{"compound": "Sr4TeS3", "space_group": "Pm-3m", "method": "PET-OMAD-S (machine-learned potential)", "formation energy [eV/atom]": -2.01}
{"compound": "Fe9Ge3O16", "space_group": "Pm", "method": "r2SCAN+U", "formation energy [eV/atom]": -1.69}
{"compound": "ThRaBr6", "space_group": "#2", "method": "r2SCAN+rVV10", "formation energy [eV/atom]": -2.18}
{"compound": "Ti2WTa", "space_group": "#216", "system": "same cell size and shape as TaWMo2", "method": "PW91", "magnetic moment [μB/atom]": 0.28}
{"compound": "AlGaScN3", "space_group": "#156", "method": "PW91", "calculated band gap [eV]": 1.38}
{"compound": "MgPd6PbB", "space_group": "F-43m", "method": "a learned potential, quasi-harmonic to first order, on a structure that the potential relaxed and DFT didn't", "mean linear thermal expansion at 300 K by a learned potential [10⁻⁶/K]": 11.6, "mean linear thermal expansion from 300 to 1000 K by a learned potential [10⁻⁶/K]": 12.2, "mean Grüneisen parameter at 300 K by a learned potential": 2.14, "thermal pressure coefficient at 300 K by a learned potential [MPa/K]": 5.48, "thermal expansion along a at 300 K by a learned potential [10⁻⁶/K]": 11.6, "thermal expansion along b at 300 K by a learned potential [10⁻⁶/K]": 11.6}
{"compound": "K2Al2As2O7", "space_group": "P-3m1", "method": "r2SCAN+rVV10", "formation energy [eV/atom]": -2.36}
{"compound": "NiSi2P3", "space_group": "#44", "method": "PBEsol, quasi-harmonic to first order", "mean linear thermal expansion at 300 K by PBEsol [10⁻⁶/K]": 3.4, "mean linear thermal expansion from 300 to 1000 K by PBEsol [10⁻⁶/K]": 4.6, "mean Grüneisen parameter at 300 K by PBEsol": 0.56, "thermal pressure coefficient at 300 K by PBEsol [MPa/K]": 1.13}
{"compound": "W2TaMo", "space_group": "#123", "method": "PBE", "density of states within about 0.2 eV of the Fermi level [states/eV per atom]": 0.385, "mean Fermi velocity [10⁵ m/s]": 7.645, "shear modulus (Hill average) [GPa]": 118.8, "Young's modulus (Hill average) [GPa]": 310.0, "elastic constant C11 [GPa]": 418.5, "elastic constant C12 [GPa]": 205.6}
{"compound": "NiCeBN", "space_group": "#129", "method": "r²SCAN", "remark": "the magnetic order is undecided", "largest atomic moment [μB]": 0.43, "magnetisation [T]": 0.00, "size of the spin polarisation at Fermi level [%]": 0.0, "lead of parallel spins over the best other order [meV per magnetic atom]": -1}
{"compound": "rock-salt CsF", "space_group": "#225", "system": "at 3 gigapascals", "experimental value": "CsF (Fm-3m) at ambient pressure: volume = 27.11 Å³/atom (diffraction)", "method": "r²SCAN", "volume [Å³/atom]": 24.8}
{"compound": "ThLa3", "space_group": "#123", "method": "PBEsol with the coupling to phonons", "Sommerfeld coefficient γ [mJ/(mol K²)]": 47.19}